Calculated properties

Q: What does spin-polarised G₀W₀@HSE06 give for rhombohedral La2CoMnO6 (start: HSE06)?
A: The margin from the conduction edge up to the lowest empty d level by G0W0 from HSE06 is 0.00 eV.

Task: estimate the GGA-PBEsol result for PbNb2O6 (P-31m).
Answer: elastic constant C13 58.12 GPa, elastic constant C33 98.23 GPa, elastic constant C44 38.19 GPa, Poisson's ratio (Hill average) 0.316, longitudinal speed of sound in a polycrystal 5.022 km/s and transverse speed of sound in a polycrystal 2.607 km/s
In experiments on PbNb2O6 (phase not stated), the longitudinal speed of sound is 3.3 km/s (ceramic).

Task: estimate the LDA result for Mg2Zn (Fm-3m).
Answer: energy of formation 0.04 eV per atom

Q: What does r²SCAN+D4 give for Ga3Sb2HTe (Cmc21)?
A: The volume is 26.9 Å³ per atom.

Q: What does HSE give for RbMn2PSe (I4mm)?
A: The calculated band gap is 1.81 eV.

Q: What does r²SCAN give for Y2O2(CO3) (Cmcm)?
A: The calculated least direct gap is 4.84 eV.

Task: estimate the r²SCAN+rVV10 with independent particles and HSE06's gap, at 589 nm result for Sb2SiS2F6 (C2).
Answer: birefringence at 589 nm, if that lies below the direct gap 0.108 and refractive index at 589 nm, if that lies below the direct gap 2.05

Q: What does r²SCAN give for KCuMoS4 (P4/n)?
A: The density is 2.98 g/cm³, the energy above competing phases is 8 meV/atom and the cohesive energy is 4.01 eV/atom.

Q: What does r²SCAN0 give for LiBeCl3 (C2221)?
A: The volume is 21.4 Å³ per atom.

Task: estimate the GGA-PBEsol result for antifluorite Li2Se (-1% strain applied along the [111] axis).
Answer: energy relative to the unstrained cell 0.365 meV/atom and uniaxial stress, positive in tension -0.684 GPa

Q: What does an optimally tuned hybrid with spin-orbit coupling give for cubic double perovskite Cs2AgInBr6?
A: The calculated band gap is 2.53 eV.
Experimentally, it has an optical gap of 2.36 eV (powder, diffuse reflectance).

Task: estimate the r²SCAN result for IrPtNiAl3 (P4mm).
Answer: resistivity at 300 K 13.0 μΩ cm